DFT results

Task: estimate the r²SCAN shifted to the HSE06 gap result for BaCaP4O12 in P21/c.
Answer: static refractive index n(0) 1.58, ε∞ 2.51, optical constant n at 589 nm 1.59, long-wavelength Δn 0.008, double refraction for 589 nm light 0.008 and reciprocal dispersive power 80

Task: estimate the r²SCAN result for a-Si₀.₅₉Al₀.₄₁O₁.₂₆₁N₀.₃₅₆ (remark: a learned potential made the glass).
Answer: εs 6.575

Q: What does PBEsol give for TaNi7 in Fm-3m?
A: The average volume per atom is 11.2 Å^3/atom.

Task: estimate the r²SCAN result for tetragonal Zr₄Cr₄Si₇ in I4/mmm, tetragonal.
Answer: shear modulus G 105 GPa, Young's modulus E 250 GPa, Poisson's ratio (μ) 0.19, calculated density 5.57 g/cm3, hydrostatic bulk modulus 135 GPa and A^U 0.01

Task: estimate the r²SCAN result for monoclinic CaMg₅Se₆ in C2/m, monoclinic.
Answer: shear modulus G 42.3 GPa, Young's modulus E 104 GPa, Poisson's ratio (μ) 0.23, calculated density 4.10 g/cm3, hydrostatic bulk modulus 62.9 GPa and A^U 0.00

Task: estimate the HSE06 result for orthorhombic CsGdNiO₃ in Cmcm, orthorhombic.
Answer: max. abs. magnetic moment per Gd atom (within atomic spheres) 6.87 μB and max. abs. magnetic moment per Ni atom (within atomic spheres) 1.60 μB

Q: What does r²SCAN+rVV10 give for a tetragonal YThAs₂(100) slab in I4₁/amd, tetragonal?
A: The surface formation energy is 0.96 J/m2.

Task: estimate the r²SCAN result for monoclinic NaRuP₂O₇ in C2, monoclinic.
Answer: effective density of states in the valence band at 300 K 8.6e+19 per cm³, ΔE to next VB (same spin) 0.38 eV and energy distance to the opposite-spin VBM 0.34 eV

Task: estimate the HSE12s result for tetragonal ordered Hf₀.₅Ti₀.₅Li in P4mm, tetragonal (at the lattice parameters of HfTiAg₂).
Answer: near-Fermi-level density of states (DOS, window half-width ≈ 0.2 eV) 0.656 states/eV per atom and average Fermi velocity 3.582 10⁵ m/s

Q: What does r²SCAN with HSE06 band edges give for a Rh monovacancy (V_Rh) in monoclinic La₂YRhO₆ in P2₁/c, monoclinic (remark: further charges may be stable)?
A: The no. of unpaired electrons for defect charge -2 is 1 and the no. of unpaired electrons for defect charge -3 is 0.00.

Q: What does r²SCAN give for Co4Rh in I4/m?
A: The volume-specific absorption cross-section σ_abs/V of a small sphere in H₂O (400–700 nm) is 12 μm²/μm³ and the volume-specific absorption cross-section σ_abs/V of a small sphere in H₂O (700–1350 nm) is 4.0 μm²/μm³.

Task: estimate the r²SCAN result for Mg2Ni2Zn in P4/mbm.
Answer: reflectivity (450 nm) 48 %, reflectivity (550 nm) 58 %, reflectivity (633 nm) 57 % and reflectivity (650 nm) 57 %

Q: What does HSE06 give for a tetragonal Mg₄VO₅(001) slab in I4/m, tetragonal (6.4 Å thick film) (remark: not the ground state)?
A: The calculated band gap is 1.54 eV.

Task: estimate the r²SCAN result for tetragonal FePd₃Pt₄ in I4/mmm, tetragonal.
Answer: magnetisation μ0M 0.61 T and spin polarization at EF -33 %

Q: What does r²SCAN+rVV10 give for Mg4ZnO5 in I4/m?
A: The bulk modulus K is 175 GPa.

Task: estimate the r²SCAN result for tetragonal AuPd₃ in I4/mmm, tetragonal (at the lattice parameters of AuCu₃).
Answer: basal-plane ρe-ph at 300 K 4.942 μΩ cm, phonon resistivity ρph parallel to c at T = 300 K 7.010 μΩ cm, electron-phonon coupling parameter 0.196 and electron mean free path λ (300 K) 20.31 nm

Task: estimate the r²SCAN+rVV10 result for a bilayer with In2Se3-oct on top of PtSe₂.
Answer: Eb 14.01 meV/Å², d_int 3.444 Å and interfacial dipole 0.097 eV

Q: What does r²SCAN give for tetragonal ZrCo₄Zn₈ in I4/mmm, tetragonal?
A: The magnetization M is 0.47 μB/atom.

Q: What does r²SCAN+rVV10 give for monoclinic C₉H₄ClNO₄ in P2₁/c, monoclinic?
A: The mean Bader basin volume V_Bader of C is 9.3 Å³, the mean Bader basin volume V_Bader of H is 6.6 Å³, the mean Bader basin volume V_Bader of O is 16.4 Å³, the mean Bader basin volume V_Bader of N is 7.0 Å³ and the mean Bader basin volume V_Bader of Cl is 27.5 Å³.

Task: estimate the r²SCAN0 result for Na2BeCl4 in Pnma.
Answer: calculated smallest direct gap 8.15 eV, calculated density 2.02 g/cm3 and formation energy with respect to competing phases -21 meV/atom

Q: What does r²SCAN+D3(BJ) give for Ga2STe2 in C2/m (+3.6% shear strain between [001] and [010])?
A: The mean nearest-neighbour distance is 2.387 Å, the distance from tellurium to the closest atom in its first coordination shell is 2.661 Å and the maximum distance from Te to its first-shell neighbors is 2.694 Å.

Q: What does HSE06 with spin–orbit coupling give for electrons in Cu2ZnSnTe2Se2 in Fmm2?
A: The maximum PF/τ at 300 K with a Seebeck coefficient of at least 100 μV/K in magnitude is 2.2 ×10¹⁰ W/(m K² s) and the maximum PF/τ at 900 K with a Seebeck coefficient of at least 100 μV/K in magnitude is 14 ×10¹⁰ W/(m K² s).

Task: estimate the SevenNet-l3i5 (machine-learned potential) result for Rb2PdF3Cl in Amm2 (+4.5% shear strain between [001] and [010]).
Answer: minimum optical phonon frequency ω_min at the Γ point (imaginary modes negative) 53.16 cm^-1

Task: estimate the r²SCAN result for hexagonal Zr₂CuAl₃ in P6/mmm, hexagonal.
Answer: Zr 4d PDOS at EF (states/eV/Zr atom) 0.84, Cu 3d PDOS at EF (states/eV/Cu atom) 0.14 and Al 3p PDOS at EF (states/eV/Al atom) 0.14

Task: estimate the r²SCAN result for monoclinic V₂Ni₆Pd in C2/m, monoclinic.
Answer: interband part of Im ε(ω) at a photon energy of 3 eV 18 and interband part of Im ε(ω) at a photon energy of 5 eV 5.8

Q: What does r²SCAN give for Mn2CoGe in F-43m (+3% shear strain between [110] and [001]) (remark: doubtful: the run may have ended in a false, metastable or unconverged electronic or spin state)?
A: The magnetization M is 2.23 μB/atom.
In experiments on unstrained Mn2CoGe (F-43m), the saturation moment per atom is 0.7475 μB (polycrystal, 5 K, SQUID).

Task: estimate the r²SCAN result for orthorhombic YBi₂WO₈ in Cmmm, orthorhombic (remark: metallic, and in good metals electrons carry most of the heat).
Answer: bulk-to-shear modulus ratio 2.70, vl 5.24 km/s, vt 2.61 km/s, average sound speed v_avg 2.93 km/s, Debye characteristic temperature 357 K and minimum lattice contribution to the thermal conductivity 0.98 W/(m K)

Task: estimate the r²SCAN result for hexagonal Ti₄C₂PSe in P6̄m2, hexagonal.
Answer: calculated band gap 0.00 eV

Task: estimate the r²SCAN with HSE06 band edges result for an ErGa₃ contact to ZnO(0001̄) (remark: this method failed its lab check; 4f levels left out).
Answer: electron barrier height -0.24 eV and hole barrier height 2.74 eV

Task: estimate the r²SCAN result for monoclinic CsInS₂ in C2/c, monoclinic.
Answer: static relative permittivity 8.2

Q: What does r²SCAN give for LiTaTe3O12 in P1?
A: The E above hull is 4 meV/atom, the crystal binding energy relative to isolated atoms is 4.50 eV atom⁻¹, the calculated density is 6.46 g/cm3 and the formation enthalpy with spin-orbit coupling is -1.524 eV atom⁻¹.

Q: What does r²SCAN+rVV10 shifted to the HSE06 gap give for trigonal KLaMgBr₆ in P3̄1c, trigonal?
A: The photon energy hν at the 1 per micron onset of direct absorption is 5.46 eV, the calculated absorption onset energy minus bandgap is 0.04 eV, the photon energy hν at the 10 per micron onset of direct absorption is 5.80 eV, the optical absorption coefficient for vertical transitions at a wavelength of 589 nm is 0.00 per μm and the ideal solar cell efficiency for a 0.5 μm thick absorber with direct absorption only is 0.0 %.